Computed values

* Ba2TcF8 in #12: r²SCAN shifted to the HSE06 gap direct absorption onset at α = 1 μm⁻¹ 6.29 eV, calculated offset of the absorption onset above the band gap 1.99 eV, direct absorption onset at α = 10 μm⁻¹ 7.31 eV, direct absorption coefficient at 589 nm 0.00 per μm, ideal solar cell efficiency for a 0.5 μm thick absorber with direct absorption only 0.0 %
* Ti2MoVN4 in #156: r2SCAN ρ_calc 6.479 g/cm3, nearest-neighbor distance averaged over all atoms 2.115 Å, cell parameter a 2.864 Å, cell length c 10.77 Å, average distance from the Ti site to its 6 nearest neighbors 2.143 Å
* ordered ScTe0.5S0.5 in #194: r2SCAN shortest Sc–S bond length 2.59 Å, shortest Sc–Te bond length 2.96 Å
* La2GaTe in #63: HSE06 average DOS within approximately ±0.2 eV of the Fermi level 0.494 states/eV per atom
* Hf2CrZn in #123: r2SCAN cell parameter a 3.259 Å, cell length c 6.481 Å, ρ_calc 11.45 g/cm3, nearest-neighbor distance averaged over all atoms 2.786 Å, mean Zn–neighbor distance (14 nearest neighbors) 3.042 Å
* L21 Cu2NiSn: PBEsol atomic volume 13 Å³ per atom; vs measured: volume 13.26 Å³/atom (diffraction)
* LaTiIr2Al in I-4m2: r2SCAN reflectance dip wavelength 610 nm, reflectivity at the bottom of the spectral dip 45 %
* vanadium oxytrifluoride in #8: HSE06 calculated smallest direct gap 4.95 eV, calculated band gap in the presence of spin-orbit coupling 4.95 eV